| crystal | space group | case | functional | remark | result | measured |
|---|---|---|---|---|---|---|
| cesium silver indium chloride double perovskite | - | - | revPBE+D3 | - | volume 29.6 Å³/atom | volume = 28.68 Å³/atom (213 K, diffraction) |
| Al4Cu15Zn | #123 | - | DFT (r2SCAN) | - | states at the Fermi level per eV per atom of its element (Cu 3d) 0.095; states at the Fermi level per eV per atom of its element (Zn 3d) 0.007; states at the Fermi level per eV per atom of its element (Al 3p) 0.47 | - |
| Bi2Cs2O5 | #1 | -1.5% uniaxial strain along [100] | DFT-PBEsol | - | volume 23.3 Å³/atom | - |
| Cmcm ZrGe2(010) on Cc Cu2GeSe3(010) | - | - | r²SCAN+rVV10 | - | shortest distance across 2.47 Å; interface dipole -1.16 eV | - |
| CuLi4O6W | #5 | - | r²SCAN+U | - | site moments (Cu) 0.70 μB | - |
| antiperovskite OSnSr3 | - | - | DFT (r2SCAN) | - | density 4.84 g/cm³; energy above competing phases -56 meV/atom; cohesive energy 3.99 eV/atom | density = 4.78 g/cm³ (perovskite type) |
| TiTcPdAl | F-43m | - | DFT (r2SCAN) | - | lattice constant a 6.134 Å; density 8.033 g/cm³; mean distance to the nearest neighbour 2.656 Å; mean distance from Pd to its 8 nearest neighbours 2.656 Å | - |
| amorphous InGaZnO4 | - | P on O's site | hybrid DFT (HSE06) | this method failed its lab check; a learned potential made the glass; often metastable | standard deviation over sites of the transition level above valence band (+1/0) 0.38 eV | - |
| ZnTeO4 | P2/c | - | DFT (r2SCAN) | - | energy of formation -1.25 eV/atom | - |
| Ag4FSe2 | #63 | - | DFT (r2SCAN) | - | states at the Fermi level 0.22 per eV per atom | - |
| La2O3 (lanthana) | #164 | on the lattice of Pu2O3 | DFT (r2SCAN) | - | shear modulus (Hill average) 62.86 GPa; Young's modulus (Hill average) 169.4 GPa; elastic constant C11 306.4 GPa; elastic constant C12 198.4 GPa; elastic constant C13 148.3 GPa | - |
| BaGaO5Sb | #15 | (100)-oriented surface, top layer O, then O and BaGaSbO | DFT (r2SCAN) | - | filled surface states above valence top 0.82 eV; empty surface states below conduction bottom 0.31 eV; tensile surface stress averaged over directions 1.2 N/m | - |
| SrNi5Sn2 | Immm | - | DFT (r2SCAN) | - | unscreened plasma energy of free electrons 3.45 eV; least unscreened plasma energy over polarisations 3.21 eV; lowest plasmon 13.53 eV; plasmonic quality −ε1/ε2 at 633 nm 0.52; sunlight absorbed by an opaque piece 38 %; daylight through a 10 nm film 36 % | - |
| F5Mn | #4 | - | r²SCAN+U+rVV10 | - | elastic constant (C11) 48.8 GPa; elastic constant (C12) 3.3 GPa; elastic constant (C13) 6.2 GPa; elastic constant (C22) 23.1 GPa; elastic constant (C23) 9.6 GPa; elastic constant (C33) 33.7 GPa | - |
| Sc2S3(001)/hexagonal BN(0001) stack | - | - | r²SCAN+rVV10 | - | work of separation 0.30 J/m²; shortest distance across 3.03 Å; interface dipole 0.59 eV | - |
| As4FeIr | #10 | - | DFT (r2SCAN) | - | field gradient Vzz (Fe) 6.97 ×10²¹ V/m²; field gradient's asymmetry (Fe) 0.75 | - |